Computed values

r2SCAN+SOC run on tetragonal Ca₂ZnSbN in P4/mmm, tetragonal, n-type conduction (remark: The undoped crystal's own electrons and holes change the coefficient by 10 μV/K or more up to 10²⁰ per cm³ at 300 K, up to 10²⁰ at 600 K and up to 10²¹ at 900 K, and the second set's often at heavier doping and lower temperature too. Those values, of which some even have their sign reversed, hang on the overlap, and on giving electrons and holes the same relaxation time. r2SCAN can close a real gap. HSE06 gives these bands no gap) finished: 300 K Seebeck coefficient when doped to 1e+18 carriers per cubic centimeter = 15 μV/K, 300 K Seebeck coefficient when doped to 1e+19 carriers per cubic centimeter = 15 μV/K, 300 K Seebeck coefficient when doped to 1e+20 carriers per cubic centimeter = 14 μV/K, 300 K Seebeck coefficient when doped to 1e+21 carriers per cubic centimeter = -24 μV/K
HSE06 run on orthorhombic K₂Fe(SO₄)F₃ in Pbcn, orthorhombic, (100) surface plane, K termination above F, from the bulk band edges finished: surface electron affinity (EA) = 2.91 eV
r2SCAN+rVV10 with HSE06 band edges run on Cu2InGaTe2Se2 in C2, F on Se's site, in the growth that favours it most finished: formation energy with the Fermi level at midgap = 1.62 eV
r2SCAN run on tetragonal Ca₂ScPt₇P₃ in I4̄m2, tetragonal, (114) surface plane finished: workfunction = 4.46 eV
r2SCAN run on MgLaPd2 in R-3m finished: c-axis resistivity–mean free path product = 32.37 10⁻¹⁶ Ω m²
r2SCAN+rVV10 run on rhombohedral ThMo₆Te₃Se₅ in R3, rhombohedral finished: computed bandgap = 0.77 eV
PBEsol run on orthorhombic TaZrMo₂P₄ in Pmm2, orthorhombic, constrained to the TaNbMo₂P₄ lattice finished: λe-ph = 0.228, electron mean free path at 300 K = 9.674 nm
HSE06 run on tetragonal La₂MoO₅ in I4/m, tetragonal, (211) surface plane, 4 O termination above MoO, from the bulk band edges finished: surface electron affinity (EA) = 3.58 eV
HSE06 run on monoclinic ordered In₀.₆Al₀.₄P in Cm, monoclinic finished: computed bandgap = 2.18 eV [expt.: In0.6Al0.4P (alloy, P63mc): band gap = 2.23 eV (nanostructure, 300 K, photoluminescence)]
r2SCAN+rVV10 run on rhombohedral Ni₉In₇Se₄ in R3̄m, rhombohedral finished: formation energy = -0.31 eV/atom
r2SCAN run on monoclinic La₂MgPdO₆ in P2₁/c, monoclinic, at 300 kelvin finished: a-axis κph within one 100 nm crystallite = 3.0 W/(m K), intragranular κ_lat along the b axis (grain size 100 nm) = 2.9 W/(m K), intragranular κ_lat along the c axis (grain size 100 nm) = 3.0 W/(m K)
r2SCAN run on BaBiBO4 in P21/m finished: average second-order on-site IFC of Ba atoms = 109 N/m, average second-order on-site IFC of Bi atoms = 245 N/m, average second-order on-site IFC of B atoms = 422 N/m, average second-order on-site IFC of O atoms = 227 N/m
r2SCAN run on rhombohedral Bi₆GaO₁₂ in R3̄, rhombohedral finished: Ga NQCC (absolute value) = 9.09 MHz, highest nuclear quadrupole resonance frequency of gallium = 4.54 MHz
r2SCAN run on trigonal CaBiSbO₆ in P3̄1c, trigonal finished: per-atom electron population of the occupied Sb(5p) states = 1.0, centre of gravity of the occupied Sb 5p states with respect to the top of the valence band = -3.92 eV, per-atom electron population of the occupied O(2p) states = 5.0, centre of gravity of the occupied O 2p states with respect to the top of the valence band = -1.77 eV
r2SCAN+rVV10 run on monoclinic BiIn₃S₆ in P2₁/m, monoclinic finished: E_hull = 25 meV per atom, energy of cohesion = 3.57 eV/atom, ρ = 5.37 g/cm³, formation energy with SOC = -0.639 eV/atom
HSE06 run on orthorhombic La₃CuO₂Se₃ in Pnma, orthorhombic finished: computed bandgap = 1.53 eV
r2SCAN run on GeSi2As4 in I-42m, at 300 K finished: lattice thermal conductivity = 15 W/(m K), phonon thermal conductivity of the isotopically pure crystal = 15 W/(m K), lattice thermal conductivity κL for 100 nm grains = 7.7 W/(m K), lattice thermal diffusivity αL = 9.0 mm²/s, volumetric heat capacity at constant volume = 1.67 MJ/(m³ K), heat-capacity-weighted anharmonic linewidth-to-frequency ratio in percent = 0.48
r2SCAN+rVV10 run on monoclinic CaYCuTe₃ in P2₁/m, monoclinic finished: shear modulus = 18.9 GPa, Young's modulus of elasticity = 49.3 GPa, Poisson's ratio = 0.30, ρ = 5.49 g/cm³, hydrostatic bulk modulus = 41.4 GPa, universal anisotropy factor AU = 2.0
r2SCAN run on orthorhombic Sr₂ZnP₂ in Cmc2₁, orthorhombic finished: powder d_eff = 5.45 pm/V, maximum SHG coefficient d for parallel pump and harmonic polarizations = 10.4 pm/V, Miller's ratio = 0.014 pm/V
r2SCAN+rVV10 run on Fm-3m VN(100) on F-43m AlAs(100) finished: shortest nearest-neighbour distance across the interface = 1.89 Å, interfacial dipole energy = -1.10 eV
r2SCAN+rVV10 run on Zn4MnTe5 in I-4 finished: incompressibility = 50 GPa
r2SCAN run on Sc8Ti in I4/mmm finished: average QTAIM atomic volume of Sc = 21.2 Å³, average QTAIM atomic volume of Ti = 40.9 Å³
r2SCAN run on tetragonal Hf₄Fe₄Si₇ in I4/mmm, tetragonal finished: DOS at EF with SOC = 0.35 per eV per atom, spin-orbit-corrected cohesive energy E_coh = 5.64 eV/atom
r2SCAN run on trigonal GdInTeO₆ in P312, trigonal finished: E_hull = 37 meV per atom, energy of cohesion = 4.97 eV/atom, ρ = 6.77 g/cm³, formation energy with SOC = -2.104 eV/atom
r2SCAN run on tetragonal La₅Ge₃ in I4/mcm, tetragonal finished: Ge–Ge nearest-neighbor distance = 2.92 Å, NN La–Ge separation = 3.12 Å
r2SCAN+rVV10 run on cobalt(II) chromite spinel finished: spin moment per Co atom = 2.38 μ_B, spin moment per Cr atom = 2.41 μ_B
HSE06 run on beta-gallium sesquioxide, S–Li defect pair (S_O–Liᵢ) finished: trap level Et − Ev (3+/+) = 1.31 eV, trap depth Ec − Et (3+/+) = 2.88 eV
r2SCAN run on monoclinic EuMoO₄F in P2₁/c, monoclinic, (001) surface plane, O termination above F (out of OF), O (out of OF) and Mo finished: height of occupied surface states above the valence-band maximum (VBM) = 0.50 eV, direction-averaged surface stress (tensile positive) = 0.6 N/m
r2SCAN run on hexagonal Sr₂ZnGe₂Si in P6₃/mmc, hexagonal finished: interband ε2 at 0.5 eV = 9.2, interband ε2 at 0.75 eV = 6.3, interband ε2 at 1 eV = 4.6, interband ε2 at 1.25 eV = 6.2, interband ε2 at 1.5 eV = 17, interband ε2 at 2 eV = 23
r2SCAN run on tetragonal Dy₂MgGe₂ in P4/mbm, tetragonal finished: bare Drude plasma energy = 2.72 eV, minimum Drude plasma frequency over polarization directions = 2.37 eV, ħω of the lowest plasmon = 14.90 eV, solar absorptance of an opaque sample = 53 %, daylight transmittance of a 10 nm film = 23 %, width of the hyperbolic region = 0.00 eV
r2SCAN+SOC run on BiSiTe3 in P-31m, electrons (remark: The undoped crystal's own electrons and holes change the coefficient by 10 μV/K or more up to 10¹⁸ per cm³ at 600 K and up to 10¹⁹ at 900 K, and the second set's often at heavier doping and lower temperature too. Those values hang on the gap, and on giving electrons and holes the same relaxation time. r2SCAN usually makes a gap too narrow. HSE06 gives these bands a gap of 0.34 eV) finished: maximum PF/τ at 300 K with a Seebeck coefficient of at least 100 μV/K in magnitude = 1.8 ×10¹⁰ W/(m K² s), maximum PF/τ at 600 K with a Seebeck coefficient of at least 100 μV/K in magnitude = 8.4 ×10¹⁰ W/(m K² s)
r2SCAN run on filled skutterudite ThRu₄P₁₂ finished: electric field gradient asymmetry η at the phosphorus nucleus = 0.40